HSE06 gives nitrogen on the boron site in Al7BN8 (Cm) a (-/2-) CTL above the VBM of 3.53 eV and a (-/2-) CTL below the CBM of 1.52 eV.
r²SCAN predicts that Ca4Ga3 (R-3m) has a real part of the relative permittivity at 633 nm of -8.3 and an imaginary permittivity ε″ at 633 nm of 16.
LAK predicts that GaB2N2Sb (P3m1) (remark: doubtful: it includes the strain energy of another functional's geometry) has a ΔHf of 0.17 eV/atom.
HSE06 + SOC predicts that Ba2SrAl2As4 (C2/m) has a 600 K thermoelectric power (TEP) without doping of -242 uV/K and a 900 K thermoelectric power (TEP) without doping of -189 uV/K.
r²SCAN gives ordered TiGe0.25Si0.75 (P21/m) a real part of the relative permittivity at 633 nm of 1.0 and an imaginary permittivity ε″ at 633 nm of 19.
r²SCAN predicts that RbNaCeF6 (P-31c) has an average Bader charge of Rb of 0.93 e, an average Bader charge of Na of 0.91 e, an average Bader charge of Ce of 2.62 e and an average Bader charge of F of -0.74 e.
r2SCAN+rVV10 predicts that USeI (Pmmn) has a calculated band-gap energy of 0.63 eV.
r2SCAN+rVV10 gives Re(0001) on HfSiO4(101) (zircon structure) (remark: this method failed a lab check: a work of adhesion's change between two substrates) a W_sep of 1.29 J/m^2, an adhesion energy Wad (capped at twice the metal's surface energy) of 1.29 J/m^2 and a contact angle θ of 127 degrees.
optB86b-vdW gives GdPd (Cmcm) a lattice constant a of 3.745 Å, a cell parameter along the b axis of 10.635 Å and a lattice parameter c of 4.523 Å. In experiments on it, a = 3.736, b = 10.55, c = 4.548 Å (diffraction, on the paper's own axes).
r²SCAN predicts that ScIrPdAl (F-43m) has a R(450 nm) of 33 %, a R(550 nm) of 41 %, a R(633 nm) of 48 % and a R(650 nm) of 50 %.
HSE06 gives indium(III) selenide (In2Se3) (Cm) a calculated band-gap energy of 1.23 eV. Measurements on In2Se3 (alpha, 3R rhombohedral, R3m) find a band gap of 1.42 eV (single crystal, UV-vis absorption).
r2SCAN+rVV10 gives amorphous Sb39Se40Te21 (remark: a learned potential made the glass) a phonon heat capacity Cv(100 K) in the harmonic approximation of 0.189 J/g·K, a phonon heat capacity Cv(150 K) in the harmonic approximation of 0.212 J/g·K, a phonon heat capacity Cv(200 K) in the harmonic approximation of 0.221 J/g·K, a phonon heat capacity Cv(250 K) in the harmonic approximation of 0.226 J/g·K, a phonon heat capacity Cv(300 K) in the harmonic approximation of 0.229 J/g·K and a phonon heat capacity Cv(400 K) in the harmonic approximation of 0.232 J/g·K.
r2SCAN+rVV10 predicts that R-3m KErTe2(10-14) on I-42d CuInS2(101) has a W_sep of 0.639 J/m^2, a minimum distance across the interface d_min of 2.61 Å and an interface dipole potential of -1.23 eV.
TPSS predicts that a chromium-for-tungsten substitution in a sheet of WMo2S6 (1 of 4 replaced) has a CBM depth below vacuum of 4.59 eV.
GGA-PBEsol predicts that In4BSb5 (Imm2) (+1% biaxial strain in (001), no Poisson relaxation) has a lowest zone-center optical phonon frequency (negative if imaginary) of 34.28 cm-1.
r2SCAN+rVV10 predicts that C12H8F2N2 (P21/c) has an energy above hull (E_hull) of 386 meV atom⁻¹, an atomisation energy per atom of 5.20 eV/atom and a theoretical density of 1.58 g/cm3.